r²SCAN run on epsilon-Bi2O3, +1.5% biaxial strain in the (100) plane (remark: doubtful: two programs disagree under PBEsol) finished: unit-cell parameter a = 5.029 Å [expt.: Bi2O3 (Pccn): a = 4.955, b = 12.73, c = 5.585 Å (293 K, diffraction, on the paper's own axes)]
r2SCAN+D3(BJ) run on KOsOBr4 in C2/m, #12 finished: unit-cell parameter a = 13.23 Å, lattice parameter b = 3.693 Å, unit-cell parameter c = 7.702 Å, crystallographic density Dx = 5.241 g cm⁻³, average nearest-neighbor distance ⟨dNN⟩ = 2.426 Å, angle β between the conventional lattice vectors a and c = 107.9 degrees